Simulation summary

La$_4$Sn$_2$BrCl$_3$ [P$\bar{3}$m1] by r2SCAN+rVV10 -> cell volume per atom 31.3 A^3/atom
GaAs–AlAs alloy (30% AlAs) doped with Mg to 10^20.7 cm⁻³, grown at 900 °C, anion share 0.75 and a hydrogen partial pressure of 10^−1 bar, with a post-growth anneal at 400 °C by VASP (PBEsol with hybrid band edges) (remark: in holes, at the solubility limit) -> doping limit in cm⁻³ (log10) 18.84
CaAl$_2$Sb$_2$O$_7$ [R32] by r²SCAN -> E$_{form}$ -2.51 eV atom⁻¹
Be$_4$IBrF$_6$ [Cm] by r²SCAN -> Fröhlich α$_e$ 1.79, large electron polaron binding energy 147.5 meV, mean LO-phonon energy E$_{LO}$ 80 meV, clamped-ion dielectric constant ε$_∞$ for polaron modeling 2.23
NaLiCu$_2$O$_4$ [P$\bar{1}$] by r²SCAN -> mass density 4.43 g/cm^3, energy relative to competing phases 33 meV atom⁻¹, cohesive energy per atom 3.91 eV atom⁻¹
PtIn2Se4 [C2/m] by r2SCAN+rVV10 -> magnetic moment 0.00 μB per atom
Ba$_2$YPaO$_6$ [Fm$\bar{3}$m] by r2SCAN+rVV10 -> mass density 6.80 g/cm^3, energy relative to competing phases 36 meV atom⁻¹, cohesive energy per atom 6.94 eV atom⁻¹
wurtzite zinc oxide [P6$_3$mc], (0001) biaxial strain, ε = +0.75% by LDA -> harmonic average of the effective mass of holes over crystal directions 0.500 m₀, E$_{strain}$ 0.844 meV atom⁻¹, mean in-plane normal stress in the tension-positive convention 1.611 GPa; vs experimental value: unstrained ZnO (wurtzite, P63mc): hole mass 0.59 m_e
KCrF3 [I4/mcm] by HSE -> computed band gap E$_g$ 3.46 eV
KBaP [Pnma] by r2SCAN+rVV10 -> mass density 3.09 g/cm^3, energy relative to competing phases 22 meV atom⁻¹, cohesive energy per atom 3.12 eV atom⁻¹
Mg(SCN)$_2$ (magnesium thiocyanate) [C2/m] by LDA -> magnetic moment 0.00 μB per atom
CsAgCl$_2$ [Pna2$_1$] by HSE -> computed lowest direct bandgap 3.64 eV
SrMo2O4 [I41/amd] by r2SCAN+U -> mass density 5.64 g/cm^3, energy relative to competing phases 45 meV atom⁻¹
CaPt$_4$Be$_4$ [P4$_2$/n] by r²SCAN -> mass density 10.95 g/cm^3, cohesive energy per atom 5.18 eV atom⁻¹, DOS(E$_F$) 0.33 per eV per atom
TlAlTiO4 [Imm2] by HSE -> computed lowest direct bandgap 4.59 eV
LiCaP [P$\bar{6}$2m] by GGA-PBE -> E$_{form}$ -1.06 eV atom⁻¹
Cs2NaFeBr6 [Fm-3m] by r2SCAN+rVV10 -> cell volume per atom 31.7 A^3/atom
Mg2ZnAsN [P4/mmm] by DD-r2SCANH with spin-orbit coupling -> computed band gap E$_g$ 0.62 eV
LaIrSi3 [I4mm], +1% biaxial strain in the (001) plane by PET-OMat-S (machine-learned potential) -> cell volume per atom 18.5 A^3/atom; vs experimental value: unstrained LaIrSi3 (I4mm): volume 18.04 Å³/atom (diffraction)
KBCl$_4$ (potassium tetrachloroborate) [Ama2] by GGA-PBE -> computed lowest direct bandgap 5.78 eV
CoCuGa2 [Fm-3m], on the lattice of CoCuAl2 by PET-OMat-S (machine-learned potential) -> softest optical mode frequency at q = 0 (negative if unstable) 137.5 cm-1
Nb2O5 [C2] by r²SCAN -> E$_{form}$ -2.54 eV atom⁻¹; vs experimental value: Nb2O5 (high-temperature form, P2/m): formation enthalpy -454 kcal/mol, or -2.812 eV/atom (298 K)
RbAsH2 [Pc] by r²SCAN -> cell volume per atom 21.3 A^3/atom
Cs$_2$PoI$_6$ [Fm$\bar{3}$m] by r2SCAN+rVV10 -> magnetic moment 0.00 μB per atom
Li$_3$MgPd$_2$Ge$_2$ [P3m1] by r²SCAN -> E$_{form}$ -0.44 eV atom⁻¹
SmZn$_2$ [Imma] by GGA-PBE (remark: 4f moments left out) -> magnetic moment 0.00 μB per atom
BiSbTeSe$_2$ [R3m] by r2SCAN+D3 -> E$_{form}$ -0.32 eV atom⁻¹
rock-salt CsF [Fm-3m], -2% biaxial strain in the (001) plane by r²SCAN -> computed E$_g$ (direct) 6.094 eV
L10 MnGa(110) [P4/mmm], film thickness 9.4 Å by GGA-PBEsol -> mean nearest-neighbor separation 2.584 Å, slab thickness between the outermost nuclei 7.919 Å, minimum distance between any two atoms 2.555 Å
GaAs (dopant: Mg, doping density: 10^16.7/cm³, growth: 520 °C at anion share 0.6) by our DFT code (r2SCAN) -> log₁₀ of the hole density in cm⁻³ 16.69, acceptor level measured from the valence-band edge 0.0208 eV, dopant chemical potential relative to saturation -0.547 eV
ScZr$_2$O$_5$Br [P2$_1$/m] by HSE06+D3 -> magnetic moment 0.00 μB per atom
Cs$_2$Li$_2$PbO$_4$ [C2/m] by r²SCAN -> cell volume per atom 15.9 A^3/atom